First-principles data

CuSiO3·H2O dioptase; DFT (r2SCAN); computed least direct gap 1.84 eV [measured: band gap = 3.8 eV (rhombohedral dioptase, hexahydrate, powder, 300 K, UV-VIS reflectance)]
X1-La2SiO5(100) on tetragonal RbAlF4(001); r2SCAN+rVV10; work of separation 0.459 J/m²; shortest distance across 2.95 Å; interface dipole 1.13 eV